C8H8F6N2O4S2 (Cc, No. 9) by r2SCAN+rVV10 => computed minimum direct band gap 4.80 eV
WNiBa2O6 (Fm-3m, No. 225) by r2SCAN0 => computed minimum direct band gap 5.79 eV [experiment: band gap = 3.2 eV (powder, UV-visible diffuse reflectance)]
C8H6O3W (P2_1/c, No. 14) by r2SCAN+rVV10 => computed minimum direct band gap 3.64 eV, computed electronic band gap Eg with SOC included 3.60 eV
C6H16Br4CuN2 (P-1, No. 2) by HSE06 => computed minimum direct band gap 2.17 eV